crystal & space group & case & theory & remark & result & lab value \\
\hline
C₂₈H₂₂Br₄O₄ & P1̄, no. 2 & - & r2SCAN+rVV10 & - & mean Bader basin volume (C) 9.2 Å³; mean Bader basin volume (H) 6.0 Å³; mean Bader basin volume (O) 15.5 Å³; mean Bader basin volume (Br) 34.6 Å³ & - \\
C₁₆H₁₄N₄O₆ & C2/c, no. 15 & - & r2SCAN+rVV10 & - & energy above hull 230 meV/atom; cohesive energy 5.12 eV/atom; density 1.67 g/cm³ & - \\
Ba₃Mg₂Cu₂Sb₄ & P3̄m1, no. 164 & - & r2SCAN+rVV10 & - & highest phonon frequency 278 cm-1; highest longitudinal phonon frequency at gamma 266 cm-1; mean phonon frequency 122 cm-1; Debye temperature of the mean phonon frequency 234 K; widest phonon gap 41 cm-1; zero point energy 22.6 meV/atom & - \\
ScTi₂B₆ & P6/mmm, no. 191 & - & PET-OMat-S (machine-learned potential) & - & lowest optical phonon at the zone centre (negative if imaginary) 305.3 cm⁻¹ & - \\
C₇H₁₃N₃O₅ & P2₁, no. 4 & - & r2SCAN+rVV10 & - & distance to the next valence band 0.00 eV & - \\
cubic Y₂O₃(110)/perovskite GdGaO₃(100) heterointerface & - & - & r2SCAN+rVV10 with HSE06 band edges & 4f levels left out & valence offset (film less substrate) 0.57 eV; conduction offset (film less substrate) 0.42 eV & - \\
P42/nmc HfO2(100) on F-43m CdS(110) & - & - & r2SCAN+rVV10 & - & work of separation 0.740 J/m²; shortest distance across 2.20 Å; interface dipole -1.11 eV & - \\
SrCa(CO3)2 & Pmc21 & interstitial O, in the growth that favours it most & r2SCAN with HSE06 band edges & - & formation energy with Fermi level in mid gap 1.37 eV & - \\
Mg7Ga8SnSe12S8 & Pm & no spin & HSE06+D3 & - & volume 21.6 Å³ per atom & - \\
C10H16Cl6 & C2/c & - & HSE06 & - & computed least direct gap 7.08 eV; computed band gap with spin-orbit coupling 6.88 eV & - \\
CaMg₂BiAs & P3m1, no. 156 & - & r2SCAN+rVV10 & - & vibrational free energy (50 K) 30 meV/atom; vibrational free energy (100 K) 25 meV/atom; vibrational free energy (200 K) 5 meV/atom; vibrational free energy (298 K) -26 meV/atom; vibrational free energy (600 K) -165 meV/atom; vibrational free energy (1000 K) -408 meV/atom & - \\
Mg₂In & P6̄2m, no. 189 & - & r2SCAN & - & plasma frequency 6.11 eV; rms Fermi velocity 9.79 ×10⁵ m/s; resistivity times mean free path 14.0 ×10⁻¹⁶ Ω m²; lowest plasma frequency 5.42 eV; highest plasma frequency 7.30 eV; resistivity times mean free path along best axis 10.5 ×10⁻¹⁶ Ω m² & - \\
C18H22Cl4N10O3Re2 & C2/m & - & r2SCAN+rVV10 & - & energy of formation -0.19 eV per atom & - \\
Cs₂AgAlSb₂ & Ibam, no. 72 & 121Sb Mössbauer spectrum & r2SCAN+rVV10 & - & isomer shift against InSb (Sb) 0.75 mm/s; quadrupole coupling (Sb) 1.79 mm/s; field gradient Vzz (Sb) -4.09 ×10²¹ V/m²; field gradient's asymmetry (Sb) 0.94 & - \\
Nb₄V₂Si₅ & Ibam, no. 72 & - & phonons alone in r2SCAN, at 300 K & - & mean free path of electrons at 300 K in r2SCAN, with any correction for spin-orbit coupling 2.7 nm; phonon-limited resistivity at 300 K in r2SCAN, with any correction for spin-orbit coupling 82.21 μΩ cm & - \\
Ag2Au4Sn3 & C2/m & - & r2SCAN & - & states at Fermi level with spin-orbit coupling 0.33 per eV per atom & - \\
Ba3GaS4Cl & Pnma & - & HSE06 & - & computed band gap 4.20 eV & - \\
AgAlO₂ & I4̄2d, no. 122 & - & r2SCAN & - & computed band gap 1.14 eV & AgAlO2 (Pna21): optical gap 2.8 eV (give or take 0.1, at an unstated temperature, by diffuse reflectance, on a powder) \\
Ag₆AsPS₈ & Pm, no. 6 & under uniaxial strain of -1.6% in the [100] direction & CHGNet 0.3.0 (machine-learned potential) & without LO-TO splitting & top optical phonon 386 cm⁻¹ & - \\
Mn₂FeCoAs₈ & C2/m, no. 12 & - & rVV10 & - & density of states within about 0.4 eV of the Fermi level 0.476 states/eV per atom; spin polarisation near the Fermi level -34.58 %; largest spin moment on one atom 0.841 μB & - \\
Ba2RhAgN & P4/mmm & - & LDA & - & density of states within about 0.4 eV of the Fermi level 0.410 states/eV per atom & - \\
Ruddlesden–Popper Ba₃Zr₂O₇ & - & Ba on the Zr site (Ba_Zr) & HSE06 & - & transition level above valence band (0/-2) 1.62 eV; transition level below conduction band (0/-2) 3.07 eV & - \\
I-Cu₂WS₄ & I4̄2m, no. 121 & Cu monovacancy (V_Cu), in the growth limit that most favours this defect & r2SCAN+rVV10 with HSE06 band edges & - & formation energy with Fermi level in mid gap 0.65 eV & - \\
MgSiAsP & Cc, no. 9 & (010) surface plane, slab: large & the study of adsorption in HSE06 (starting from r2SCAN's structures) & - & adsorption energy of CO by HSE06 -0.44 eV & - \\
CaRu2O6 & P-31m & (10-11) surface, ending in O over O and Ru & r2SCAN & - & surface energy 0.93 J/m² & - \\
Ti₅Si₃(101̄1)/Si(001) interface with Sc substituted for Ti & - & 1.69·10¹⁴ at./cm² & r2SCAN & an idealized interface; this method failed its lab check & shift of the electron barrier (doped less clean) -0.04 eV & - \\
AuAsTe & Pca2₁, no. 29 & conduction electrons & HSE06 + SOC & - & Seebeck coefficient at 900 K (doping 1e+18 per cm³) -267 μV/K; Seebeck coefficient at 900 K (doping 1e+19 per cm³) -389 μV/K; Seebeck coefficient at 900 K (doping 1e+20 per cm³) -223 μV/K; Seebeck coefficient at 900 K (doping 1e+21 per cm³) -110 μV/K & - \\
BaCu₂V₂O₈ & P1̄, no. 2 & - & r2SCAN & - & energy above hull 17 meV/atom; cohesive energy 5.42 eV/atom; density 4.87 g/cm³ & - \\
Al3Ga4N4P3 & Imm2 & +4.5% uniaxial strain along [010], other dimensions held & r2SCAN+rVV10 & - & mean distance to the nearest neighbour 2.102 Å; shortest distance from P to its first shell of neighbours 2.297 Å; longest distance from P to its first shell of neighbours 2.327 Å & - \\
LiGaBr₄ & P2₁/c, no. 14 & - & r2SCAN+rVV10 & - & energy above hull 0.0 meV/atom; cohesive energy 2.99 eV/atom; density 3.93 g/cm³ & - \\
In₀.₁₈₇₅Al₀.₃₇₅Ga₀.₄₃₇₅N–InGaN (6.25% In) heterointerface (substrate: GaN(0001)) & - & - & HSE06 + SOC & this method failed a lab check: barrier for holes & hole barrier from the first layer into the second -0.155 eV & - \\
AgCoPO4 & P-1 & - & HSE06 & - & computed least direct gap 3.56 eV & - \\